At the r2SCAN+rVV10 level, 1T'-TaTe2 (space group C2/m, #12) shows an average volume per atom of 26.7 Å³ per atom. When TaTe2 (C2/m) is measured, the volume is 26.32 Å³/atom (diffraction).
According to DFT (r2SCAN), orthorhombic SrIr2In8 (space group Pbam, #55) has an average volume per atom of 22.8 Å³ per atom.